First-principles data

* ZrSe3 (space group P21/m): r²SCAN+rVV10 unit cell dimension a 5.438 Å, b 3.762 Å, c-axis lattice parameter 9.494 Å, interaxial angle β 97.56 degrees [measured: a = 5.415, b = 3.753 Å (monoclinic quasi-1D ZrSe3, 300 K, powder XRD, on the paper's own axes)]
* CsTbCdSe₃ (cesium terbium cadmium selenide) (space group Cmcm): vdW-DF-cx unit cell dimension a 4.233 Å, b 15.783 Å, c-axis lattice parameter 11.012 Å [measured: a = 4.261, b = 15.832, c = 11.11 Å (153 K, diffraction, on the paper's own axes)]
* KFeO2 (space group Pbca): MS2 unit cell dimension a 5.565 Å, b 11.170 Å, c-axis lattice parameter 15.942 Å [measured: a = 5.6, b = 11.26, c = 15.941 Å (320 K, neutron powder diffraction, on the paper's own axes)]
* carbon monoxide (space group Pnma): HSE06+D3 unit cell dimension a 7.528 Å, b 5.855 Å, c-axis lattice parameter 3.991 Å, density 1.058 g cm⁻³, avg. NN distance rNN 1.131 Å, distance from oxygen to the closest atom in its first coordination shell 1.131 Å [measured: CO (solid): density 929 kg/m³, or 0.929 g/cm³ (65 K)]